Computed values

Calculations on trigonal Er6C3Te2 (space group P-3m1) with DFT (r2SCAN) yield a V/N of 21.7 A^3/atom. With hybrid DFT (HSE06), we obtain for defect chalcopyrite mercury gallium telluride a V/N of 32.7 A^3/atom. With LAK, we obtain for orthorhombic NaTl3Br4 (sodium thallium bromide) (space group Cmmm) a V/N of 36.2 A^3/atom. Calculations on orthorhombic CrTa2O5N (space group Pmn21) with r2SCAN+U yield a V/N of 11.2 A^3/atom. Calculations on AuGaTe2 (space group I-42d) with SOGGA yield a V/N of 29.1 A^3/atom. With DFT (r2SCAN), we obtain for tetragonal Li2AcPuF8 (lithium actinium plutonium fluoride) (space group I-4) a V/N of 14.0 A^3/atom. With DFT (r2SCAN), we obtain for Au6In (space group R-3) a V/N of 18.2 A^3/atom. As measured, ZnAl2Se4 (I-4) has a volume of 23.58 Å³/atom (diffraction). With DFT (r2SCAN), we obtain for defect chalcopyrite zinc aluminum selenide a V/N of 24.2 A^3/atom. With DFT (PBEsol), we obtain for monoclinic Y2BiSbS6 (space group Pm) a V/N of 22.8 A^3/atom. Calculations on monoclinic ordered Ga0.6Al0.4As0.6P0.2Sb0.2 (space group C2) with MACE-MPA-0+D3(BJ) (machine-learned potential) yield a V/N of 23.3 A^3/atom. Calculations on monoclinic In6Ga intermetallic (space group C2/m) with DFT (r2SCAN) yield a V/N of 25.6 A^3/atom. With DFT (r2SCAN), we obtain for monoclinic BaTeO2(SO4) (space group P21) a V/N of 15.4 A^3/atom. Calculations on tetragonal La2PdPtGa4Al8 (space group I4/mmm) with r2SCAN+rVV10 yield a V/N of 18.7 A^3/atom. Calculations on BaCu2Te2 (space group Pnma) with DFT (r2SCAN) yield a V/N of 25.9 A^3/atom. Calculations on rhombohedral KNa2PuCl6 (potassium sodium plutonium chloride) (space group R3) with r2SCAN+U yield a V/N of 29.0 A^3/atom. With DFT (PBEsol), we obtain for tetragonal Na2TeBr4I2 (space group I4/m) a V/N of 35.4 A^3/atom. Calculations on MgZnO2 (space group Pmmn) (+1.5% biaxial strain in the (100) plane) with DFT (r2SCAN) yield a V/N of 9.7 A^3/atom. With SCAN+rVV10, we obtain for rhombohedral ordered Mg0.25Hg0.75S0.5Se0.5 (space group R3m) a V/N of 26.3 A^3/atom. Calculations on tetragonal Sr2Pd4In3Bi intermetallic (space group P-4m2) with DFT (r2SCAN) yield a V/N of 24.1 A^3/atom. Calculations on orthorhombic Zr40Al10C20N (space group Amm2) (NM calculation) with DFT (r2SCAN) yield a V/N of 16.6 A^3/atom. With DFT (r2SCAN), we obtain for orthorhombic Zn2RhO4 (zinc rhodium oxide) (space group Imma) a V/N of 10.9 A^3/atom. With HSE12s+SOC, we obtain for rhombohedral BaIr2Cu intermetallic (space group R3m) a V/N of 22.6 A^3/atom. Calculations on rhombohedral ordered LiMg0.5Zn0.5H3 (space group R3) (3 GPa) with PBEsol+D3 yield a V/N of 8.1 A^3/atom. In experiments on CuGaS2 (I-42d), the volume is 18.72 Å³/atom (diffraction). Calculations on cubic copper gallium sulfide (CuGaS2) (space group F-43m) with SevenNet-0 (machine-learned potential) yield a V/N of 19.5 A^3/atom.